Measured properties

[measured] LiFeAs (P4/nmm, Z = 2, single crystal, 300 K, single-crystal X-ray diffraction): volume of the unit cell = 90.62 Å³
[measured] PrCdPd (P-62m, 9 atoms per cell, diffraction): volume of the unit cell = 204.8 Å³
[measured] AgBiP2Se6 (R-3, hexagonal axes, Z = 6, powder X-ray diffraction): volume of the unit cell = 1515 Å³
[measured] Ti3Ir (A15, Pm-3n, 8 atoms per cell): volume of the unit cell = 125.6 Å³
[measured] BaCu2Se2 (I4/mmm, Z = 2, diffraction): volume of the unit cell = 215.2 Å³
[measured] BaHo2NiO5 (Immm, 18 atoms per cell, diffraction): volume of the unit cell = 242.6 Å³
[measured] KDyMo2O8 (Pbcn, 48 atoms per cell, 100 K, diffraction): volume of the unit cell = 730.8 Å³
[measured] CeNi5 (D2d, P6/mmm, Z = 1): volume of the unit cell = 82.34 Å³
[measured] PbF2 (CaF2 type, Fm-3m, 12 atoms per cell, powder, 310 K, X-ray diffraction): volume of the unit cell = 209.8 Å³
[measured] TbNi3Ga2 (alloy, P6/mmm, 18 atoms per cell, X-ray diffraction): volume of the unit cell = 271.2 Å³
[measured] MgCu2O3 (Pmmn, Z = 2, diffraction): volume of the unit cell = 119.3 Å³
[measured] PrMgPb (I4/mmm, Z = 4, 295 K, powder X-ray diffraction): volume of the unit cell = 335.4 Å³
[measured] NaBS2 (R-3c, hexagonal axes, Z = 18, diffraction): volume of the unit cell = 1487 Å³
[measured] Sn2Pt (Fm-3m, Z = 4, diffraction): volume of the unit cell = 266.2 Å³
[measured] PrPd2P2 (ThCr2Si2 type, I4/mmm, 10 atoms per cell, X-ray powder diffraction): volume of the unit cell = 168.8 Å³
[measured] KAs4BrO6 (P6/mmm, 12 atoms per cell, diffraction): volume of the unit cell = 214.3 Å³
[measured] LuIn3 (Pm-3m, Z = 1, diffraction): volume of the unit cell = 94.36 Å³
[measured] TaN (Fm-3m, 8 atoms per cell, powder): volume of the unit cell = 81.18 Å³
[measured] Yb5Al17Fe4Si6 (P4/mmm, Z = 1, 296 K, diffraction): volume of the unit cell = 528.1 Å³
[measured] ThSi2 (ThSi2 type, I41/amd, Z = 4, high-temperature form): volume of the unit cell = 245.8 Å³
[measured] PrAu2Si2 (ThCr2Si2-type tetragonal, I4/mmm, 10 atoms per cell, 300 K, powder X-ray diffraction): volume of the unit cell = 189.5 Å³
[measured] CeCoGe3 (tetragonal BaNiSn3 type, I4mm, 10 atoms per cell, 300 K, powder X-ray diffraction): volume of the unit cell = 183.6 Å³
[measured] MnNb4S8 (2H-NbS2 intercalate with 2a x 2a Mn superstructure, P63/mmc, 26 atoms per cell, single crystal, X-ray diffraction): volume of the unit cell = 481.6 Å³
[measured] ZnS (zinc blende, F-43m, Z = 4, 300 K): volume of the unit cell = 159.2 Å³
[measured] CH3O2N4 (P-1, Z = 4, 150 K, diffraction): volume of the unit cell = 412.8 Å³
[measured] ZnO (P63mc, 4 atoms per cell): volume of the unit cell = 47.57 Å³
[measured] Al2SiO5 (Pnma, 32 atoms per cell, diffraction): volume of the unit cell = 323.3 Å³
[measured] Mn2Mo3O8 (P63mc, Z = 2, single crystal, 300 K, single-crystal X-ray diffraction): volume of the unit cell = 299 Å³
[measured] Y (P63/mmc, 2 atoms per cell, diffraction): volume of the unit cell = 67.57 Å³
[measured] LaHg2 (P6/mmm, 3 atoms per cell, diffraction): volume of the unit cell = 77.49 Å³
[measured] NbP (I41md, Z = 4): volume of the unit cell = 126.1 Å³
[measured] LaNiO3 (R-3c, hexagonal axes, Z = 6, 300 K, powder XRD): volume of the unit cell = 338.1 Å³